At the r²SCAN level, Mg3NiRh2In3 (P-62m) shows a Mg-site Vzz of 1.03 ×10²¹ V/m², an electric field gradient asymmetry η at the magnesium nucleus of 0.98, a Mg NQCC (absolute value) of 4.95 MHz, a highest pure quadrupole resonance frequency of magnesium of 1.31 MHz, a Ni-site Vzz of 1.26 ×10²¹ V/m² and an electric field gradient asymmetry η at the nickel nucleus of 0.00. According to MACE-MPA-0 (machine-learned potential), the cadmium mercury selenide CdHg₄Se₅ (I4̄, tetragonal) has a wavenumber of the lowest-lying optical phonon at the Brillouin zone centre (negative if imaginary) of 21.81 cm-1. According to r2SCAN+rVV10, the rubidium yttrium bismuth telluride RbY₄BiTe₄ (R3m, rhombohedral) has a calculated density of 5.95 g/cm3, an energy above the convex hull of competing phases of 16 meV per atom, a cohesion energy of 4.59 eV/atom and a density of states at the Fermi level of 0.35 per eV per atom. According to r²SCAN, HfIr₃ on a 3C-SiC(100) substrate has an interface energy of 1.83 J/m^2. According to revPBE+D3, FeB-type HfSi has a unit cell dimension a of 6.794 Å, a cell length b of 3.732 Å and a lattice constant c of 5.185 Å. When it is measured, a = 6.889, b = 3.772, c = 5.223 Å (diffraction, on the paper's own axes). According to r2SCAN+rVV10, Br2 Nb1 S2 (C2/m, monoclinic) has a C11 of 71.3 GPa, a C12 of 33.1 GPa, a C13 of 4.3 GPa, a C22 of 92.1 GPa, a C23 of 10.6 GPa and a C33 of 28.2 GPa. According to r2SCAN+rVV10 with HSE06 band edges, fluorine replacing tellurium in magnesium cadmium telluride MgCdTe₂ (R3m, rhombohedral) (Wyckoff position 3a (0, 0, 0.37)) has a (−1/+1) transition level above the valence band of 1.50 eV and a (−1/+1) transition level below the conduction band of 0.72 eV. At the r²SCAN level, Cl4 H2 Na1 Rb1 (I422, tetragonal) (remark: doubtful) shows a hole effective mass mh* harmonically averaged over directions of 1.394 mₑ. At the r2SCAN+rVV10 level, the lanthanum gadolinium antimonide La₂GdSb₃ (P3̄m1, trigonal) shows a m(Gd) of 7.07 μB. According to r²SCAN, the copper beryllium gallium selenide CuBeGaSe₃ (Cm, monoclinic) has a calculated Eg (direct) of 1.05 eV. According to r²SCAN, MgFe3Rh4 (R-3m) has a mean atomic volume of 13.7 A^3/atom. At the r²SCAN level, Ca2Ir2ZnAl (Ibam) shows an absorption cross section per unit volume of a small sphere in water from 400 to 700 nm of 17 μm²/μm³ and an absorption cross section per unit volume of a small sphere in water from 700 to 1350 nm of 4.8 μm²/μm³. According to HSE06, the cesium sodium chloride CsNa₄Cl₅ (Immm, orthorhombic) has an E_f of -1.90 eV/atom. At the r²SCAN level, intermetallic YNiGa₅ (P4/mmm, tetragonal) shows a ħω_p (intraband, unscreened) of 5.87 eV, a minimum principal-axis bare plasma energy ħω_p,min of 4.51 eV, a lowest volume plasmon energy Ep of 14.66 eV, a solar absorptance αs (opaque) of 35 %, a visible light transmittance of a 10 nm film of 14 % and a width of the hyperbolic region of 0.00 eV. At the optB88-vdW level, NbPt2 (Immm) (+1.6% biaxial strain in the (001) plane) shows a wavenumber of the lowest-lying optical phonon at the Brillouin zone centre (negative if imaginary) of 95.50 cm-1. At the HSE06 level, an oxygen vacancy in strontium hafnium oxide Sr₂Hf₃O₈ (C2/m, monoclinic) (4i position, fractional coordinates 0.4, 0, 0.54) (remark: further charges may be stable) shows a (+1/+2) double donor level above the valence band of 3.43 eV, a (+1/+2) double donor level below the conduction band of 2.52 eV, a (0/+1) donor level above the valence band of 4.30 eV and a donor ionization energy (0/+1) of 1.65 eV. At the r2SCAN+rVV10 level, I4/m Hf₅Te₄(110) on top of Fm3̄m La(100) shows an interfacial work of separation of 1.56 J/m^2, a shortest distance across the interface of 3.21 Å and a contact potential difference V_CPD of 0.65 eV. According to r2SCAN+rVV10, the calcium lanthanum magnesium nitride Ca₂LaMgN (P4/mmm, tetragonal) has an avg. Bader charge (Ca) of 1.26 e, an avg. Bader charge (La) of 1.05 e, an avg. Bader charge (Mg) of -1.59 e and an avg. Bader charge (N) of -1.98 e. At the r²SCAN level, a (110) slab of lanthanum yttrium vanadium oxide LaYV₂O₈ (I4̄m2, tetragonal) (terminated by 2 O over LaV, from the bulk band edges) shows a VBM depth below vacuum of 7.50 eV. According to the study of a defect in DD-RSH-CAM (with r2SCAN+rVV10's lattice and size correction), the indium interstitial in silver zinc gallium telluride AgZnGaTe₃ (Cm, monoclinic) has a donor level below the CBM (DD-RSH-CAM) of 0.19 eV, a defect acceptor level above the VBM (DD-RSH-CAM) of 1.10 eV and a distance of the deepest charge transition level from the closer band edge, calculated with DD-RSH-CAM of 0.19 eV. At the r²SCAN level, AgGaAl5 (P4/mmm) shows an E_f of 0.10 eV/atom. According to r²SCAN, the thulium copper silicide Tm₃Cu₄Si₄ (Immm, orthorhombic) has a C11 of 236 GPa, a C12 of 76.5 GPa, a C13 of 57.8 GPa, a C22 of 219 GPa, a C23 of 58.5 GPa and a C33 of 245 GPa. According to r2SCAN+rVV10, Pm3̄n Nb₃Te(110) on top of F4̄3m TiCoSb(110) has a shortest distance across the interface of 2.42 Å and an interface dipole Δ of -0.29 eV. According to r2SCAN shifted to the HSE06 gap, C1 I3 Li1 N2 Sr2 (Fd3̄m, cubic) has an absorption threshold for vertical transitions at α = 10 μm⁻¹ of 5.76 eV, a 589 nm absorption coefficient due to k-conserving transitions of 0.00 per μm and a limiting efficiency of a 0.5-micrometre-thick solar cell based on the direct absorption spectrum of 0.0 %. At the r²SCAN level, Cu2 S2 Si1 Te2 Zn1 (C2, monoclinic) (remark: signs depend on the cell's orientation) shows a Pockels tensor component r32 of 2.21 pm/V, a Pockels tensor component r63 of 2.01 pm/V, a Pockels tensor component r52 of 1.98 pm/V, a Pockels tensor component r43 of 1.95 pm/V, a Pockels tensor component r41 of 1.89 pm/V and a Pockels tensor component r22 of 1.69 pm/V. At the PBEsol+DMFT level, Cd1 Mn3 Se2 Te2 (R3m, rhombohedral) (pressure: 1.5 GPa) (remark: not the ground state) shows a largest long-lived d-shell local moment in the paramagnetic state of 4.429 μB and a max. d-shell μ_inst of 4.477 μB. At the PET-OMat-S (machine-learned potential) level, intermetallic Sr₄Pt₂Pd (R3̄m, rhombohedral) shows an isotropic shear modulus μ (Hill approximation) of 18.03 GPa, a VRH Young's modulus of 46.84 GPa, a stiffness matrix element C11 of 61.95 GPa, a stiffness matrix element C12 of 27.47 GPa, a stiffness matrix element C13 of 27.91 GPa and a stiffness matrix element C33 of 58.55 GPa. According to r²SCAN, the potassium gold oxide K₇Au₃O₂ (I4/mmm, tetragonal) has a number of 3p electrons per potassium atom in filled states of 6.0, a centre of gravity of the occupied K 3p states with respect to the top of the valence band of -13.92 eV, a number of 5d electrons per gold atom in filled states of 9.9, a centre of gravity of the occupied Au 5d states with respect to the top of the valence band of -3.22 eV, a number of 2p electrons per oxygen atom in filled states of 5.4 and a centre of gravity of the occupied O 2p states with respect to the top of the valence band of -0.44 eV. According to HSE06, the francium silver uranium selenide FrAgUSe₃ (Cmcm, orthorhombic) has a calculated Eg (direct) of 2.21 eV. At the r²SCAN level, intermetallic Sr₂AgGa₃ (Fmmm, orthorhombic) shows a mean atomic volume of 25.7 A^3/atom. At the r2SCAN+SOC level, Ga substituting for Al (site 2 of 4) in Hf3NbAl8 (Cm) (1 in 24) shows a D(E) averaged from about 0.4 eV below to about 0.4 eV above EF of 0.382 states/eV per atom. At the r2SCAN + spin-orbit coupling level, p-type carriers in Ba1 O8 Pt1 S2 (C2/m, monoclinic) (remark: The holes are so heavy that they may hop rather than move in bands, which the calculation assumes) shows a thermoelectric power (TEP) at 900 K with doping of 1e+18 per cubic centimetre of 802 μV K⁻¹, a thermoelectric power (TEP) at 900 K with doping of 1e+19 per cubic centimetre of 603 μV K⁻¹, a thermoelectric power (TEP) at 900 K with doping of 1e+20 per cubic centimetre of 405 μV K⁻¹ and a thermoelectric power (TEP) at 900 K with doping of 1e+21 per cubic centimetre of 203 μV K⁻¹.